Computed values

wurtzite-derived zinc silicon nitride, [100]–[010] shear strain: +5.4%
functional: PBEsol
median energy of the optical transitions: 8.484 eV
energy relative to the unstrained cell: 11.64 meV/atom
shear stress: 6.716 GPa

Hf2RhIrAs2 (Pm), Te on As's site, site 1b at 0.12 0.5 0.88, in the growth that favours it most
functional: r²SCAN with HSE06 band edges
formation energy with Fermi level in mid gap: 0.26 eV

strontium cadmium indium germanide SrCdIn$_2$Ge (I4mm)
functional: PBEsol
lowest optical phonon at the zone centre (negative if imaginary): 27.41 cm⁻¹

ZnO (P63mc), Sn migration by the interstitial mechanism, wurtzite, charge +2
functional: HSE06
migration barrier (within the (0 0 1) plane): 1.07 eV

Pt-Zn-Ga compound Pt$_6$ZnGa$_8$ (R-3)
functional: r2SCAN
elastic constant (C11): 214 GPa
elastic constant (C12): 118 GPa
elastic constant (C13): 127 GPa
elastic constant (C33): 253 GPa
elastic constant (C44): 51.1 GPa
elastic constant (C14): -0.2 GPa

Sr-Rh-Ir-Sn compound Sr$_2$Rh$_4$IrSn$_3$ (P-4m2), 119Sn Mössbauer spectrum
functional: r2SCAN
mean isomer shift against CaSnO3 or SnO2: 1.73 mm/s

NiRh6Cu (C2/m)
functional: r2SCAN
elastic constant (C44): 159 GPa
elastic constant (C55): 112 GPa
elastic constant (C66): 159 GPa
elastic constant (C15): -30.1 GPa
elastic constant (C25): -3.4 GPa
elastic constant (C35): 35.4 GPa

K$_3$SiSe$_3$ (C2/m)
functional: r²SCAN+SOC
valence spin splitting: 0.00 meV
valence spin splitting coefficient α: 0.00 eV Å
conduction spin splitting: 0.00 meV
conduction spin splitting coefficient α: 0.00 eV Å

barium cerium tantalum nitride Ba$_2$CeTa$_2$N$_6$ (I4/mmm)
functional: r2SCAN
mean electron effective mass: 2.60 m_e

sodium osmium oxide NaOsO$_3$ (Pnma)
functional: r2SCAN
mean spins with what they induce (Os): 2.14 μB

PdPt2Cu6 (R-3m)
functional: r2SCAN
quadrupole coupling size (Cu): 12.9 MHz
highest NQR line (Cu): 6.45 MHz

cadmium manganese bromide Cd$_3$MnBr$_8$ (R-3m)
functional: r²SCAN+U+rVV10
distance to the next valence band of its spin: 0.15 eV

AgAlSnS4 (I-4)
functional: r2SCAN
formation energy: -0.70 eV/atom

Sr$_3$TeSe$_2$ (Immm)
functional: r²SCAN+rVV10
hole mass (along a): 0.31 m_e
hole mass (along c): 0.88 m_e
hole mass (along b): 1.4 m_e

Ti$_3$VS$_3$Se$_5$ (P3m1)
functional: rev-vdW-DF2
density: 4.685 g/cm³
mean distance to the nearest neighbour: 2.496 Å
lattice constant a: 3.383 Å
lattice constant c: 24.51 Å
mean distance from the Ti site to its 6 nearest neighbours: 2.533 Å

palladium aluminum germanide Pd$_5$AlGe (P4/mmm), (001) slab, terminated by half a layer of Ge, with 2 Pd beneath
functional: r2SCAN
surface energy: 1.70 J/m2

Cs$_2$LiAmAt$_6$ (Fm-3m)
functional: r²SCAN+rVV10
field gradient's asymmetry (At): 0.14

GeS (germanium monosulfide) (P2$_1$/m), germanium-on-sulfur antisite (GeS), growth conditions giving the lowest defect formation energy
functional: r²SCAN+rVV10 with HSE06 band edges
remark: further charges may be stable; The perfect crystal gains by a distortion that a defect or a carrier set off in another calculation, so it is probably unstable at 0 K, and these numbers are for the undistorted form
formation energy with Fermi level in mid gap: 1.30 eV

Zr$_4$PdPtNi$_2$Si$_4$ (Pm)
functional: MACE-MPA-0 (machine-learned potential)
shear modulus (Hill average): 60.32 GPa
Young's modulus (Hill average): 160.5 GPa
Poisson's ratio (Hill average): 0.330
longitudinal speed of sound in a polycrystal: 5.827 km/s
transverse speed of sound in a polycrystal: 2.934 km/s
elastic Debye temperature: 375.9 K

CuAu-ordered InAlAs2 (P-4m2)
functional: r²SCAN+rVV10
vibrational free energy (50 K): 35 meV/atom
vibrational free energy (100 K): 31 meV/atom
vibrational free energy (200 K): 13 meV/atom
vibrational free energy (298 K): -16 meV/atom
vibrational free energy (600 K): -146 meV/atom
vibrational free energy (1000 K): -378 meV/atom

L12 TiRh$_3$
functional: r2SCAN
formation energy: -0.68 eV/atom

iridium boride Ir$_3$B$_2$ (Fdd2)
functional: r2SCAN
shear modulus: 87.2 GPa
Young's modulus: 238 GPa
Poisson ratio: 0.37
density: 16.7 g/cm³
hydrostatic bulk modulus: 294 GPa
universal anisotropy index: 2.3

CsTaTeO6 (P312)
functional: HSE06
calculated band gap: 3.85 eV

B1 yttrium nitride, biaxially strained by -1.6% in the (110) plane
functional: GW (G₀W₀@r²SCAN)
calculated smallest direct gap: 1.100 eV
measured: unstrained YN (Fm-3m): smallest direct gap = 1.45 eV (powder, optical absorption edge)